Comparing methods with experiment: Poisson's ratio

### rutile GeO2
| source | value | notes |
|---|---|---|
| PBE0 | 0.253 | calculated |
| r²SCAN | 0.253 | calculated |
| LDA | 0.264 | calculated |
| lab | 0.26 | tetragonal, isotropic average |
| lab | 0.256 | rutile, 293 K, Hill average of single-crystal elastic constants, ultrasonic pulse |

### CaCu5-type LaNi5
| source | value | notes |
|---|---|---|
| r²SCAN | 0.314 | calculated |
| r2SCAN+rVV10 | 0.313 | calculated |
| PBE | 0.311 | calculated |
| lab | 0.31 | ultrasound |

### cubic perovskite CsCdF3 (Pm-3m)
| source | value | notes |
|---|---|---|
| PBE | 0.307 | calculated |
| SevenNet-0 (machine-learned potential) | 0.31 | calculated |
| r²SCAN | 0.31 | calculated |
| lab | 0.307 | perovskite (cubic), 298 K, Hill average from single-crystal constants, ultrasonic pulse |

### face-centered cubic Au
| source | value | notes |
|---|---|---|
| PBEsol | 0.434 | calculated |
| HSE06 | 0.425 | calculated |
| LDA | 0.438 | calculated |
| lab | 0.42 | fcc |
| lab | 0.44 | 293 K |
| lab | 0.4 | 298 K |
| lab | 0.423 | - |

### wurtzite GaN (P63mc)
| source | value | notes |
|---|---|---|
| PBE0 | 0.256 | calculated |
| r²SCAN | 0.257 | calculated |
| LDA | 0.264 | calculated |
| lab | 0.23 | wurtzite |
| lab | 0.183 | 298 K |
| lab | 0.18 | single crystal, 298 K |
| lab | 0.255 | isotropic average of measured elastic constants |

### Cu2MnAl Heusler alloy (Fm-3m)
| source | value | notes |
|---|---|---|
| r²SCAN | 0.32 | calculated |
| lab | 0.3 | 300 K, Hill average of the elastic constants measured by Michelutti et al. |

### normal spinel MgAl2O4
| source | value | notes |
|---|---|---|
| PBE0 | 0.275 | calculated |
| PBE | 0.272 | calculated |
| PBEsol | 0.28 | calculated |
| lab | 0.26 | spinel, polycrystal, 293 K |

### YBCO (Ba2YCu3O7)
| source | value | notes |
|---|---|---|
| r²SCAN | 0.28 | calculated |
| PBEsol | 0.295 | calculated |
| PBE | 0.289 | calculated |
| lab | 0.21 | ceramic, oxygen content 7-x |